With PET-OMat-S (machine-learned potential), we obtain for BaAg2AlSe4 (I222) a bulk modulus B0 of 38 GPa.
Calculations on monoclinic HAs2PO6 (P21/c, No. 14) with r2SCAN+rVV10 shifted to the HSE06 gap yield a refractive index at 589 nm for light polarized along b of 1.79, a principal index of refraction at λ = 589 nm with vibration direction 7° from c of 1.80 and an index of refraction at 589 nm approximately perpendicular to the bc-plane of 1.83.
With r2SCAN+rVV10, we obtain for Ga(CO3)F (Pnma) a formation energy of -1.95 eV atom⁻¹.
Calculations on SrRuO3 (010) [Pnma] on top of TiO2 (112) [I41/amd] with r2SCAN+rVV10 yield a smallest cross-interface atomic separation of 1.95 Å and an interface dipole of -0.74 eV.
With SevenNet-0 (machine-learned potential), we obtain for tetragonal PbCdTl2S4 (P4/nbm, No. 125) a formation energy of -0.30 eV atom⁻¹.
With r2SCAN+rVV10, we obtain for monoclinic ZrSe2S (P21/m, No. 11) (evaluated at temperature T = 600 K) an intragrain lattice thermal conductivity along a for a grain size of 100 nm of 2.0 W/(m·K), a lattice contribution to the thermal conductivity along b within one grain of size 100 nm of 4.6 W/(m·K) and a grain-interior phonon thermal conductivity parallel to c at 100 nm grain size of 0.39 W/(m·K).
Calculations on tetragonal GaMg2AgSe4 (I-42m, No. 121) (evaluated at temperature T = 300 K) with r2SCAN+rVV10 yield a median mean free path (MFP) of heat-conducting phonons of 59 nm, a κ-weighted median phonon speed of 1.8 km s⁻¹ and a median phonon scattering time for heat-carrying modes of 30 ps.
With r2SCAN+rVV10, we obtain for trigonal TiCr4Te8 (P-3m1, No. 164) a modulus of rigidity (G) of 32.9 GPa, a Young's modulus of elasticity of 80.9 GPa, a ν of 0.23, a volumetric mass density of 6.42 g/cm³, a B of 49.0 GPa and a universal elastic anisotropy index of 0.48.
With r2SCAN + SOC, we obtain for tetragonal Pd4MnMo (P4/mmm, No. 123) a MAE density of -0.32 MJ/m³ and a magnetic anisotropy energy (MAE) of -0.18 meV per magnetic atom.
With DFT (r2SCAN), we obtain for Sc6AgTe2 (P-62m) a bulk modulus B0 of 75 GPa.
Calculations on wadsleyite (Mg2SiO4) (Imma) with hybrid DFT (HSE06) yield a formation energy of -2.93 eV atom⁻¹. As measured, it has a formation enthalpy of -2147 kJ/mol, or -3.179 eV/atom (powder, 298 K, drop-solution calorimetry).
With r2SCAN, with independent particles, we obtain for hexagonal OsRu2Re3B9 (P63mc, No. 186) a thin-film extinction coefficient (k) at λ = 248 nm of 2.39 and a film n at 248 nm of 2.97.
With HSE06 + SOC, we obtain for electrons in hexagonal GaTe (P63/mmc) a thermoelectric power (TEP) at 900 K with doping of 1e+18 per cubic centimetre of -490 uV/K, a thermoelectric power (TEP) at 900 K with doping of 1e+19 per cubic centimetre of -374 uV/K, a thermoelectric power (TEP) at 900 K with doping of 1e+20 per cubic centimetre of -187 uV/K and a thermoelectric power (TEP) at 900 K with doping of 1e+21 per cubic centimetre of -67 uV/K.
Calculations on orthorhombic Hf3AsN (Cmcm, No. 63) with DFT (r2SCAN) yield a formation energy of -1.33 eV atom⁻¹.
Calculations on SrCl2 (111) [Fm-3m]/RuGa2 (001) [Fddd], coincidence cell 2 with r2SCAN+rVV10 with HSE06 band edges yield a VBO (film relative to the substrate) of -4.56 eV and a CBO (film relative to the substrate) of 1.49 eV.
With DFT (r2SCAN), we obtain for tetragonal Al3IrLa (I4mm, No. 107) a R at λ = 450 nm of 47 %, a R at λ = 550 nm of 56 %, a R at λ = 633 nm of 57 % and a R at λ = 650 nm of 57 %.